DFT results

RPBE predicts that La2ZrS5 in Pnma, #62 has an enthalpy of formation of -1.91 eV per atom.
r2SCAN meta-GGA gives Sc4Al3 in P6/mmm an enthalpy of formation of -0.34 eV per atom.
r2SCAN meta-GGA gives rock-salt RbF in Fm-3m an enthalpy of formation of -2.87 eV per atom. Measurements on it find a formation enthalpy of -131.8 kcal/mol (298 K).
r2SCAN meta-GGA predicts that Zr4SnGeC2 in P-6m2 has an enthalpy of formation of -0.89 eV per atom.
rVV10 predicts that InGaZnO4 in R3m, #160 (remark: doubtful: it includes the strain energy of another functional's geometry) has an enthalpy of formation of -1.78 eV per atom.
r2SCAN meta-GGA predicts that ZrTi4Rh5 in P4/mmm, #123 has an enthalpy of formation of -0.80 eV per atom.
r2SCAN meta-GGA predicts that HfPd4Zn3 in Pmma has an enthalpy of formation of -0.63 eV per atom.
MACE-MPA-0 (machine-learned potential) gives B3N2P in Imm2, #44 an enthalpy of formation of -0.44 eV per atom.
DFT-LDA gives Pd3Zn2Al in Cmmm, #65 (remark: doubtful: it includes the strain energy of another functional's geometry) an enthalpy of formation of -0.68 eV per atom.
r2SCAN+rVV10 predicts that Ba2YGeTe5 in Cmc21, #36 has an enthalpy of formation of -1.44 eV per atom.
r2SCAN meta-GGA predicts that K3Mg2F7 in I4/mmm, #139 has an enthalpy of formation of -3.47 eV per atom.
r2SCAN meta-GGA gives VFe2Pd6 in C2/m, #12 an enthalpy of formation of -0.19 eV per atom.
r2SCAN meta-GGA gives EuGdAlO4 in I4mm an enthalpy of formation of -3.42 eV per atom.
r2SCAN meta-GGA gives Sc4CuAuAg6 in I4mm, #107 an enthalpy of formation of -0.37 eV per atom.
r2SCANh predicts that EuCd2P2 in P-3m1, #164 has an enthalpy of formation of -0.78 eV per atom.
r2SCAN meta-GGA predicts that Sc4NiRu3 in P4/mmm has an enthalpy of formation of -0.59 eV per atom.
r2SCAN meta-GGA gives Li5NpS6 in C2/m, #12 an enthalpy of formation of -1.30 eV per atom.
r2SCAN meta-GGA predicts that BaPtGeO6 in P312 has an enthalpy of formation of -1.51 eV per atom.
r2SCAN meta-GGA predicts that PbCd2ZnSe4 in P1, #1 (P1 ordering, 58% unlike pairs) has an enthalpy of formation of -0.67 eV per atom.
r2SCAN meta-GGA gives NiAgB2F8 in P-3m1, #164 an enthalpy of formation of -2.36 eV per atom.
r2SCAN+rVV10 predicts that KLi2AcBi2 in P-3m1, #164 has an enthalpy of formation of -0.85 eV per atom.
r2SCAN meta-GGA gives SrYPt2Ga2 in P-3m1 an enthalpy of formation of -1.04 eV per atom.
r2SCAN meta-GGA predicts that Ba4Sr2B36NH in Cm, #8 (treated as non-magnetic) has an enthalpy of formation of -0.47 eV per atom.
revTPSS predicts that C15 ZrCo2 in Fd-3m, #227 has an enthalpy of formation of -0.32 eV per atom. Experimentally, ZrCo2 (Fd-3m) has a formation enthalpy of -107 kJ/mol (298 K, direct synthesis calorimetry).